DFT results

Al2TiVO6 (R-3) / r2SCAN / crystal density 4.39 g/cm3 / E_hull (compound itself excluded from the hull) 49 meV atom⁻¹ / E_coh 6.46 eV/atom
rhombohedral Co3Sn2S2 (R-3m), +0.5% (0001) biaxial strain / PBE / largest single-site spin moment (m_max) 0.361 μB / energy difference ΔE with respect to the unstrained lattice 0.393 meV atom⁻¹ / mean biaxial stress (tension positive) 0.983 GPa; vs measured: unstrained Co3Sn2S2 (rhombohedral shandite, R-3m): ordered moment = 0.3 μB (for Co, earlier transport measurements as cited)
tetragonal Sr3Sc2O5Cl2 (I4/mmm) / r2SCAN / ion-clamped dielectric constant 3.64 / wavenumber of the lowest optical phonon at the Γ point 5 cm-1 / ω_max(Γ) with LO–TO splitting 816 cm-1 / frequency of the softest polar mode 5 cm-1
sinoite (disilicon dinitride oxide) / PBE / G-modulus 94 GPa / Young's modulus E 227 GPa; vs measured: shear modulus = 92 GPa (ceramic, hot-pressed), Young's modulus = 230 GPa (ceramic, extrapolated to zero porosity, MgO additive, ultrasonic phase comparison)
rhombohedral Co3PtO6 (R3) / r2SCAN+U / magnetic moment 0.5 Bohr magnetons per atom
trigonal Pb2Bi2HgTe5 (P-3m1) / r2SCAN / ΔE_f -0.3 eV/atom
rhombohedral magnesium germanium nitride (R3m), -1.5% (0001) biaxial strain / PBE / energy difference ΔE with respect to the unstrained lattice 5.758 meV atom⁻¹ / mean biaxial stress (tension positive) -4.985 GPa
monoclinic KBiO2 (C2/c) / HSE06 / calculated bandgap 2.6 eV
La2CuO4 (Cmce) / r2SCAN / ΔE_f -2.8 eV/atom
triclinic MoO2(OH) (P1) / r2SCAN, of the electrons alone / refr. index 2.387 / birefringence 0.403
rhombohedral Na2TiMoO6 (R3) / r2SCAN / V/N 11 Å³ per atom
HgTi2Si2N5 (R-3m), wavelength: 633, thickness: 10 / PBEsol, from the optical spectrum / intraband plasma energy ħω_p 4.23 eV